At the r²SCAN+U level, HgMn4Cl8 (space group #12) shows a computed electronic band gap of 2.5 eV.

At the HSE06+D3(BJ) level, SnZnSe2 (space group P3m1) shows a computed electronic band gap of 1.0 eV.

According to PBEsol, In5GaSb6 (space group #21) ((010) biaxial strain, ε_∥ = +3%, ε_⊥ = 0) has a computed electronic band gap of 0.0 eV.

According to PBEsol, Mg2Cd4SeTe5 (space group #156) has a computed electronic band gap of 0.6 eV.

According to r2SCAN, RuNi2Al3 (space group #123) has a computed electronic band gap of 0.0 eV.

At the HSE06 level, Pt2Ge (space group #139) (constrained to the Pt2Si lattice) shows a computed electronic band gap of 0.0 eV.

According to GW (G0W0@r²SCAN), Cd5SSe3Te (space group #160) has a computed electronic band gap of 0.9 eV.

At the HSE06+D3 level, zinc-blende beryllium telluride shows a computed electronic band gap of 2.5 eV. In experiments on BeTe (F-43m), the band gap is 2.8 eV (zinc blende, 300 K, indirect, optical reflection).

According to HSEsol, HfGe2O6 (space group #60) has a computed electronic band gap of 5.1 eV.

According to GW (G0W0@r²SCAN), TlAgI2 (space group I4/mcm) has a computed electronic band gap of 2.7 eV.

According to GW (G0W0@r²SCAN), CsBeF3 (space group #62) has a computed electronic band gap of 11.5 eV.

According to GW (G0W0@r²SCAN), Be2Sn2AsP3 (space group #5) has a computed electronic band gap of 1.7 eV.

According to HSE06, AgAuV2S4 (space group P-3m1) has a computed electronic band gap of 0.2 eV.

At the r2SCAN level, Ba2CaRuSb3 (space group #64) shows a computed electronic band gap of 0.2 eV.

At the PBEsol+D3(BJ) level, hexagonal GaTe (space group P63/mmc) shows a computed electronic band gap of 0.4 eV. Measurements on GaTe (P63/mmc) find a smallest direct gap of 1.45 eV (film, optical transmission).

At the HSE06 level, BaB2S4 (space group #66) shows a computed electronic band gap of 3.3 eV.

According to HSE06, Ba2PtAmO6 (space group C2/m) has a computed electronic band gap of 2.1 eV.

According to r2SCAN, Sn3GeC4 (space group P-43m) has a computed electronic band gap of 1.4 eV.

At the r²SCAN+U+rVV10 level, K3Mn2Br8 (space group #166) shows a computed electronic band gap of 0.0 eV.

According to HSE06, trisodium orthonitrate (space group #61) has a computed electronic band gap of 5.9 eV.

At the r²SCAN-L level, Ag2Cu (space group P63/mmc) (on the lattice of Pt2Cu) shows a computed electronic band gap of 0.0 eV.

According to r²SCAN+U, W2O2(PO4)(P2O7) (space group #2) has a computed electronic band gap of 1.1 eV.

According to HSE06, Li2CaHfSe4 (space group #10) has a computed electronic band gap of 1.6 eV.

According to HSEsol, BaAl2Sn2O8 (space group #147) has a computed electronic band gap of 4.4 eV.